We ran MACE-MPA-0 (machine-learned potential) on RbYbS$_{2}$ (P6$_{3}$/mmc) (remark: doubtful: it relaxed to a cell whose proportions differ from the given one's by over 8%) and found that its elastic constant C11 is 23.98 GPa, its elastic constant C12 is 23.69 GPa, its elastic constant C13 is 18.38 GPa, its elastic constant C33 is 35.32 GPa and its elastic constant C44 is 10.02 GPa. We ran SevenNet-0 (machine-learned potential) on HfTaCoSi$_{2}$ (I-4m2) and found that its elastic constant C11 is 173.3 GPa, its elastic constant C12 is 253.9 GPa, its elastic constant C13 is 163.0 GPa, its elastic constant C33 is 304.5 GPa and its elastic constant C44 is 48.78 GPa. We ran SevenNet-l3i5 (machine-learned potential) on Y$_{2}$Ni$_{4}$In$_{3}$ (P-3m1) and found that its elastic constant C11 is 131.6 GPa, its elastic constant C12 is 85.52 GPa, its elastic constant C13 is 70.09 GPa, its elastic constant C33 is 125.7 GPa and its elastic constant C44 is 1.70 GPa. We ran DFT-PBE on C15 HfV2 (Fd-3m) (remark: from a calculation that gave no moduli) and found that its elastic constant C11 is 141 GPa, its elastic constant C12 is 145 GPa, its elastic constant C13 is 145 GPa, its elastic constant C33 is 141 GPa, its elastic constant C44 is -1.1 GPa and its elastic constant C66 is -1.1 GPa. When it is measured, the C11 is 128 GPa (Laves C15, 200 K), the C12 is 102 GPa (Laves C15, 200 K) and the C44 is 17 GPa (200 K, sound velocity).